LDA gives orthorhombic AlInPAs (Pmm2) an average volume per atom of 23.5 A^3/atom. PBEsol predicts that FePtF6 (P-31c) has an average volume per atom of 12.3 A^3/atom. r²SCAN-L gives HfTiZnIn (P4mm) an average volume per atom of 18.5 A^3/atom. BEEF-vdW predicts that hexagonal intermetallic ScZnGa (P-62m) has an average volume per atom of 17.9 A^3/atom. r2SCAN predicts that LaScCu4 (P6/mmm, No. 191) has an average volume per atom of 18.0 A^3/atom. r²SCAN+U predicts that triclinic lithium vanadium oxide (Li<sub>5</sub>V<sub>7</sub>O<sub>12</sub>) (P1) has an average volume per atom of 8.9 A^3/atom. r2SCAN predicts that monoclinic indium zirconium fluoride (In<sub>2</sub>ZrF<sub>6</sub>) (C2/m) (+2% axial strain in the [100] direction) has an average volume per atom of 19.6 A^3/atom. MACE-MPA-0 (machine-learned potential) predicts that tetragonal Ba<sub>4</sub>GeP (P4/mmm) has an average volume per atom of 40.0 A^3/atom. r²SCAN+rVV10 gives Na2ScPuSe4 (P2/m) an average volume per atom of 24.6 A^3/atom. PET-OMat-S (machine-learned potential) gives trigonal intermetallic Fe<sub>7</sub>Ni<sub>2</sub> (P-3m1) (+2.4% equibiaxial strain in (0001)) an average volume per atom of 11.9 A^3/atom. r²SCAN+rVV10 gives Mn2ZrWO8 (Cmmm) (remark: not the ground state) an average volume per atom of 11.4 A^3/atom. r²SCAN+rVV10 predicts that monoclinic barium aluminum selenide (BaAl<sub>4</sub>Se<sub>7</sub>) (Pc) has an average volume per atom of 26.2 A^3/atom. Experiment gives BaAl4Se7 (Pc) a volume of 25.32 Å³/atom (93 K, diffraction). r2SCAN gives orthorhombic hafnium iron germanide (Hf<sub>3</sub>Fe<sub>4</sub>Ge<sub>4</sub>) (Immm) an average volume per atom of 15.4 A^3/atom. SOGGA gives rhombohedral diniobium nitride (R-3m) an average volume per atom of 13.3 A^3/atom. AM05 gives TaIr2In (Fm-3m) an average volume per atom of 16.2 A^3/atom. PBEsol gives MgAg2GeS4 (I-42m) an average volume per atom of 21.8 A^3/atom. r2SCAN gives tetragonal SnGe<sub>2</sub>O<sub>4</sub> (P4<sub>2</sub>/mbc) an average volume per atom of 15.1 A^3/atom. PBEsol gives trigonal V<sub>2</sub>Nb<sub>2</sub>CN<sub>3</sub> (P3m1) an average volume per atom of 9.5 A^3/atom. MS0 gives TiNi2Zn (P4/mmm) an average volume per atom of 12.3 A^3/atom. CHGNet 0.3.0 (machine-learned potential) gives tetragonal vanadium manganese silicide (VMn<sub>2</sub>Si) (P4/mmm) (+3% equibiaxial strain in (001)) an average volume per atom of 11.6 A^3/atom. rSCAN gives rhombohedral gallium aluminum phosphide (GaAlP<sub>2</sub>) (R3m) an average volume per atom of 20.5 A^3/atom. BEEF-vdW predicts that Rb2MoH4Br2 (I4/mmm, No. 139) has an average volume per atom of 24.6 A^3/atom. PBEsol gives rhombohedral Rh<sub>4</sub>As<sub>4</sub>SeS<sub>3</sub> (R3) an average volume per atom of 16.3 A^3/atom. r2SCAN gives cubic intermetallic Eu<sub>2</sub>ZnGa (Fm-3m) an average volume per atom of 25.9 A^3/atom.